First-principles data

Q: What does HSE03 give for a neutral Hf vacancy defect (Vac_{Hf}) (site 4 of 6) in monoclinic TiHf6C5N2 (Cm) (42-atom supercell)?
A: The density of states within about 0.4 eV of the Fermi level is 0.200 states/eV per atom.

Q: What does PBEsol give for Sn substituting for In (Sn_{In}) (site 1 of 2) in tetragonal BiIn2Au2Sb (P-4m2) (x_Sn = 25%)?
A: The density of states within about 0.4 eV of the Fermi level is 0.416 states/eV per atom.

Q: What does mBEEF give for orthorhombic SnCdPb2Te4 (Cccm) (uniaxial [100] strain of -0.8%)?
A: The density of states within about 0.4 eV of the Fermi level is 0.090 states/eV per atom.

Task: estimate the vdW-DF3-opt1 result for PdCd (Pmma) (on the lattice of PdAg).
Answer: density of states within about 0.4 eV of the Fermi level 0.285 states/eV per atom

Task: estimate the PBEsol result for O substituting for B (O_{B}) (6-fold site) in trigonal FeTaB (P31m) (1 out of 9).
Answer: density of states within about 0.4 eV of the Fermi level 0.493 states/eV per atom, spin polarisation near the Fermi level 12.80 % and largest spin moment on one atom 0.409 μB

Q: What does HISS+SOC give for Ti substituting for Zr (13-fold site) in Fe2Zr3Si4 (C2/m) (1 in 9)?
A: The density of states within about 0.4 eV of the Fermi level is 0.295 states/eV per atom.

Q: What does rVV10 give for orthorhombic W6TaHfS12Se4 (Imm2) (pressure: 2 GPa)?
A: The density of states within about 0.4 eV of the Fermi level is 0.209 states/eV per atom.

Q: What does HSE06 give for Br substituting for Te (Br_{Te}) (site 1 of 3) in monoclinic Hf5Te8 (C2/m) (1 out of 16)?
A: The density of states within about 0.4 eV of the Fermi level is 0.371 states/eV per atom.

Task: estimate the r2SCAN result for Fe5Pd (P2/m).
Answer: density of states within about 0.4 eV of the Fermi level 0.613 states/eV per atom, spin polarisation near the Fermi level -59.98 %, shear modulus (Hill average) 56.47 GPa, Young's modulus (Hill average) 152.8 GPa, largest spin moment on one atom 3.141 μB and Poisson's ratio (Hill average) 0.353

Task: estimate the PBEsol result for YPdGe2 (C2/m).
Answer: density of states within about 0.4 eV of the Fermi level 0.342 states/eV per atom

Q: What does PBEsol give for Fe substituting for Cu in GdAuCu4 (F-43m) (1 in 16)?
A: The density of states within about 0.4 eV of the Fermi level is 0.556 states/eV per atom, the spin polarisation near the Fermi level is -19.22 %, the net spin moment of the cell is 30.83 μB and the largest spin moment on one atom is 6.983 μB.

Task: estimate the r2SCAN result for Hf substituting for Ti in ZrTiMoIr (F-43m) (1 in 8).
Answer: density of states within about 0.4 eV of the Fermi level 0.734 states/eV per atom

Task: estimate the r2SCAN result for HgBiAs (R3m) (remark: doubtful: it relaxed to a cell whose proportions differ from the given one's by over 8%).
Answer: density of states within about 0.4 eV of the Fermi level 0.145 states/eV per atom

Task: estimate the HSEsol result for As substituting for Ge (As_{Ge}) in tetragonal NiZr4Ge (I422) (1 out of 4).
Answer: density of states within about 0.4 eV of the Fermi level 0.810 states/eV per atom

Q: What does r2SCAN+SOC give for Ca6MgCd3Al2 (I4mm)?
A: The density of states within about 0.4 eV of the Fermi level is 0.558 states/eV per atom and the energy of mixing from Ca3Mg2Al and Ca3Cd2Al in the P4/mmm structure is 1.379 meV/atom.

Task: estimate the PBEsol+D3(BJ) result for Ga3B2SbN3As3 (P31m) (at 4.5 GPa).
Answer: density of states within about 0.4 eV of the Fermi level 0.208 states/eV per atom

Task: estimate the r2SCAN+D4 result for Ag4Zn3 (Cmmm).
Answer: density of states within about 0.4 eV of the Fermi level 0.324 states/eV per atom

Q: What does HSE03 give for rhombohedral NbTi3N (R-3m)?
A: The density of states within about 0.4 eV of the Fermi level is 0.497 states/eV per atom.

Task: estimate the r2SCAN result for a neutral Cl vacancy (5-fold site) in CsAgCl3 (I4/mmm) (40-atom cell).
Answer: density of states within about 0.4 eV of the Fermi level 0.237 states/eV per atom

Task: estimate the PBEsol result for Hf substituting for Ti (Hf_{Ti}) in hexagonal TiLa3Sb5 (P6_3/mcm) (1 out of 4) (remark: doubtful).
Answer: density of states within about 0.4 eV of the Fermi level 0.365 states/eV per atom

Q: What does r2SCAN+SOC give for rhombohedral IrCo3Ag4Te8 (R-3m) (-3% equibiaxial strain in (0001))?
A: The density of states within about 0.4 eV of the Fermi level is 0.371 states/eV per atom.

Q: What does LDA give for Y substituting for Sc in ScPdNi4 (F-43m) (1 in 4)?
A: The density of states within about 0.4 eV of the Fermi level is 1.322 states/eV per atom.

Q: What does HSE06 give for tetragonal Bi3Ca7O2 (I4/mmm) (at the lattice parameters of Sr7Bi3O2)?
A: The density of states within about 0.4 eV of the Fermi level is 0.457 states/eV per atom.

Task: estimate the AM05 result for a neutral Ga vacancy defect (Vac_{Ga}) in tetragonal GaCuCa4 (I422) (24-atom supercell).
Answer: density of states within about 0.4 eV of the Fermi level 0.870 states/eV per atom

Task: estimate the HSE06 result for orthorhombic Sn2HgPb3Te6 (Amm2).
Answer: density of states within about 0.4 eV of the Fermi level 0.164 states/eV per atom

Task: estimate the v2-sregTM result for monoclinic Au4V (C2/m).
Answer: density of states within about 0.4 eV of the Fermi level 0.571 states/eV per atom and largest spin moment on one atom 1.899 μB
In experiments on Au4V (I4/m), the ordered moment is 1 μB (for V, pulsed-field magnetization).

Task: estimate the PBEsol result for tetragonal AlCo2Zr (P4/mmm) (P4/mmm chemical order, 33% hetero-pairs).
Answer: density of states within about 0.4 eV of the Fermi level 0.734 states/eV per atom and energy relative to the Fm-3m order 124.4 meV/atom

Q: What does r2SCAN+rVV10 give for monoclinic AlCr5V6 (C2/m)?
A: The density of states within about 0.4 eV of the Fermi level is 0.881 states/eV per atom.

Task: estimate the WC result for fcc Fe (Fm-3m).
Answer: density of states within about 0.4 eV of the Fermi level 1.383 states/eV per atom, spin polarisation near the Fermi level -40.31 % and largest spin moment on one atom 2.612 μB
When it is measured, the ordered moment is 0.7 μB (fcc, for Fe, metastable fcc phase).

Q: What does BEEF-vdW give for Pt4Pd6LiCu (I4/mmm)?
A: The density of states within about 0.4 eV of the Fermi level is 1.386 states/eV per atom.

Q: What does HSE06 give for tetragonal Pd4La2Sb3As (P-4m2)?
A: The density of states within about 0.4 eV of the Fermi level is 0.295 states/eV per atom.

Task: estimate the LDA result for orthorhombic Al2GaNiRh2Ti3 (Amm2) (remark: doubtful: the average over energy may be far from the value at the Fermi level itself, and can even change the other way).
Answer: density of states within about 0.4 eV of the Fermi level 0.579 states/eV per atom